Simulation summary

Compound & Symmetry & Case & Method & Remark & Result & experiment \\
\hline
chalcopyrite lithium gallium diselenide & - & - & DFT-HSE06 & - & onset of strong absorption (10 per μm) 3.923 eV; reflectance at 589 nm 16.81 %; refractive index at 589 nm 2.390; extinction coefficient at 589 nm 0.000; refractive index at 193 nm 2.439; extinction coefficient at 193 nm 1.552 & - \\
Ca8AuBi5 & I-4 & neutral Bi-on-Ca antisite (site 2 of 2), 28-atom cell & DFT-PBEsol & - & net spin moment of the cell 0.970 μB; largest spin moment on one atom 0.131 μB & - \\
tetragonal VMnAl & I4mm & - & DFT-r2SCAN & - & bulk modulus 103 GPa & - \\
P4/mmm MnGa(101) on R3m MoS2(0001) & - & - & r2SCAN+rVV10 & - & shortest distance across 2.68 Å; interface dipole -0.33 eV & - \\
TaSi2 & I4/mmm & - & DFT-r2SCAN & - & volume 14.5 Å³ per atom & TaSi2 (P6422): volume = 14.47 Å³/atom (diffraction) \\
monoclinic Cs$_{3}$Pr$_{2}$NdSe$_{6}$ & C2/m & - & r2SCAN+rVV10 & - & energy of formation -2.02 eV per atom & - \\
tetragonal La$_{2}$Pt$_{3}$ZnSi$_{4}$ & P$\bar{4}$m2 & - & DFT-r2SCAN & - & bulk modulus 139 GPa & - \\
monoclinic SrMg$_{3}$TiN$_{4}$ & Cm & - & DFT-r2SCAN & - & energy above hull 35 meV/atom; cohesive energy 4.65 eV/atom; density 3.64 g/cm³ & - \\
hexagonal NaSrAs & P$\bar{6}$2m & - & GW (G0W0@r2SCAN) & - & theoretical band gap 2.00 eV & - \\
orthorhombic Nb$_{3}$CoN & Cmcm & - & DFT-r2SCAN & - & volume 13.9 Å³ per atom & - \\
tetragonal CrAl$_{3}$ & I4/mmm & - & r2SCAN, with a core hole & - & mean Al 2p3/2 binding energy with a core hole 72.30 eV; range of the Al 2p3/2 binding energies over the sites 0.13 eV & - \\
tetragonal Ca$_{2}$LaZn$_{2}$ & P4/mbm & - & DFT-r2SCAN & - & wavelength (dip in reflectance) 740 nm; reflectance (dip in reflectance) 59 % & - \\
tetragonal VMnAs & P4/nmm & - & DFT-r2SCAN & metallic, and in good metals electrons carry most of the heat & bulk over shear modulus 2.36; longitudinal sound speed 5.11 km/s; transverse sound speed 2.66 km/s; mean sound speed 2.98 km/s; Debye temperature 360 K; minimum lattice thermal conductivity 0.96 W/(m K) & - \\
Sr5LaSe6 & C2/m & - & r2SCAN+rVV10 & - & permittivity at 633 nm (ε1) 3.7; permittivity at 633 nm (ε2) 0.29 & - \\
monoclinic K$_{3}$MoO$_{3}$(PO$_{4}$) & C2/m & absolute temperature 300 K & DFT-r2SCAN & - & frequency below which heat is carried (50%) 43 cm-1 & - \\
Zr2Pt2GaBi & I-42d & at 300 K & DFT-r2SCAN & - & cubic forces at classical thermal displacements percent of harmonic 14; four phonon percent of heat carrying phonons scattering 3; tunnelling percent of conductivity 2 & - \\